First-principles data

NaNiPu2S4 (Cmcm) by r²SCAN -> quadrupole coupling size (Ni) 14.3 MHz, highest NQR line (Ni) 7.77 MHz
Sr3Ta6Si4O26 (P-62m), F-for-O substitution, Wyck. 3f, x/a = 0.78, y/b = 0, z/c = 0 by r2SCAN with HSE06 band edges (remark: further charges may be stable) -> transition level above valence band (+1/0) 4.64 eV, transition level below conduction band (+1/0) 0.07 eV
W4Sb2Se11 (P312) by optB86b-vdW -> volume 23.0 Å³/atom
film of Fd-3m TiW(110) [bcc (110)] on Pnma CaTiO3(001) by r2SCAN+rVV10 (remark: this method failed a lab check: work of separation) -> work of separation 2.26 J/m²
Sr3YRhO6 (R-3c), electrons by HSE06+SOC -> highest power factor over relaxation time (300 K) 18 ×10¹⁰ W/(m K² s), highest power factor over relaxation time (600 K) 24 ×10¹⁰ W/(m K² s), highest power factor over relaxation time (900 K) 24 ×10¹⁰ W/(m K² s)
Y2AuZn4Al3 (P-4m2) by r²SCAN -> width of hyperbolic range 0.00 eV, mean interband ε2 from 800 to 2500 nm 29
CsIO3 (R3m), on the r2SCAN structure by HSE06 -> computed least direct gap 4.30 eV; vs expt.: band gap 4.2 eV (powder)
Mg3Ag4Zn4 (I4/mmm) by r²SCAN -> states at the Fermi level per eV per atom of its element (Ag 4d) 0.027, states at the Fermi level per eV per atom of its element (Zn 3d) 0.004
TiSb2 (I4/mcm) by r2SCAN+SOC (remark: The undoped crystal's own electrons and holes change the coefficient by 10 μV/K or more up to 10²¹ per cm³ at 300 K, up to 10²¹ at 600 K and up to 10²¹ at 900 K, and the second set's often at heavier doping and lower temperature too. Those values, of which some even have their sign reversed, hang on the overlap, and on giving electrons and holes the same relaxation time. HSE06 gives these bands no gap) -> undoped Seebeck coefficient (300 K) -22 μV/K, undoped Seebeck coefficient (600 K) -27 μV/K, undoped Seebeck coefficient (900 K) -14 μV/K
ordered BeTe0.5Se0.5 (I-42d) by HSE06+D3 -> formation energy -0.67 eV/atom
TlIn3S5 (C2/m) by DD-RSH-CAM with spin-orbit coupling -> computed band gap 2.84 eV
BaLaMg2Ni (P4/mmm) by r²SCAN -> elastic constant (C11) 71.3 GPa, elastic constant (C12) 3.9 GPa, elastic constant (C13) 19.0 GPa, elastic constant (C33) 97.7 GPa, elastic constant (C44) 21.3 GPa, elastic constant (C66) 10.7 GPa
(121)-oriented SmCrO3 surface (Pnma) by HSE06, as a correction to r2SCAN (remark: 4f levels left out) -> surface electron affinity by HSE06 2.18 eV, surface ionisation energy by HSE06 6.59 eV
ZnSeS (50.9% S) (F-43m), substitutionally disordered alloy by HSE06 -> computed band gap with spin-orbit coupling 2.73 eV, computed gap bowing 0.38 eV
Pd8SbAs2 (C2/m) by r²SCAN -> quadrupole coupling size (As) 32.2 MHz, highest NQR line (As) 16.5 MHz
La2Cu4AgAl3 (P-4m2) by r²SCAN -> formation energy -0.31 eV/atom
Cu2Mn3TiS8 (R-3m) by r²SCAN -> field gradient Vzz (Cu) -1.10 ×10²¹ V/m², field gradient's asymmetry (Cu) 0.00, quadrupole coupling size (Cu) 5.87 MHz, highest NQR line (Cu) 2.94 MHz, field gradient Vzz (Mn) -1.72 ×10²¹ V/m², field gradient's asymmetry (Mn) 0.48
Sc2NiGa8 (P4/mmm) by r²SCAN -> bulk modulus 93 GPa
YbLu2Po4 (P2/m) by r2SCAN+rVV10 -> absorption of a small sphere in water (400 to 700 nm) 7.1 μm²/μm³, absorption of a small sphere in water (700 to 1350 nm) 1.6 μm²/μm³
YHfNi2As2 (P63/mmc) by r²SCAN -> volume 16.9 Å³/atom
Pb2MgUO6 (P21/c) by r²SCAN -> electron density of states mass 16 m_e, effective density of conduction states at 300 K 1.6e+21 per cm³, distance to the next conduction band 0.00 eV, hole mass 0.77 m_e, hole density of states mass 1.4 m_e, effective density of valence states at 300 K 4.3e+19 per cm³
Ti2Nb3CN4 (P-6m2) by WC -> computed band gap 0.00 eV
MgRh4Zn2Sn (R-3m) by r²SCAN (remark: metallic, and in good metals electrons carry most of the heat) -> bulk over shear modulus 2.11, longitudinal sound speed 5.36 km/s, transverse sound speed 2.89 km/s, mean sound speed 3.22 km/s, Debye temperature 394 K, minimum lattice thermal conductivity 1.0 W/(m K)
RaPa(PO4)2 (C2/c) by r²SCAN -> mean Bader basin volume (Ra) 27.4 Å³, mean Bader basin volume (Pa) 16.5 Å³, mean Bader basin volume (P) 2.7 Å³, mean Bader basin volume (O) 14.5 Å³
Sc2AsBi (R-3m) by r2SCAN+rVV10 -> density of states within about 0.4 eV of the Fermi level 0.223 states/eV per atom
ordered GaSe0.5S0.5 (Pmn21), two-dimensional (2D) nanosheet, 1-layer-thick film by r2SCAN+D3(BJ) -> cleavage energy 0.26 J/m2
AuSCl (P-1) by r2SCAN+rVV10 -> mean Bader charge (Au) 0.45 e, mean Bader charge (S) -0.05 e, mean Bader charge (Cl) -0.40 e
Ba6OSe3S2 (C2/m) by HSE06 -> computed least direct gap 2.88 eV, computed band gap with spin-orbit coupling 2.67 eV
LuBiO4 (C2/c), electrons by HSE06+SOC -> Seebeck coefficient at 900 K (doping 1e+18 per cm³) -500 μV/K, Seebeck coefficient at 900 K (doping 1e+19 per cm³) -304 μV/K, Seebeck coefficient at 900 K (doping 1e+20 per cm³) -131 μV/K
cubic Laves phase NbCr2 by r²SCAN -> strongest Raman line 198 cm-1
MgZnO2 (Pmc21) by HSE06 -> computed smallest direct gap 3.815 eV; vs expt.: MgZnO2 (alloy, P63mc): band gap 4.5 eV (film)
TiNb(PO4)3 (R3c) by r²SCAN -> strongest Raman line 991 cm-1, strongest Raman line percent of area 15, strongest Raman line efficiency 160 ×10⁻⁹ per cm per sr, total Raman efficiency 1100 ×10⁻⁹ per cm per sr, mean electronic permittivity 3.51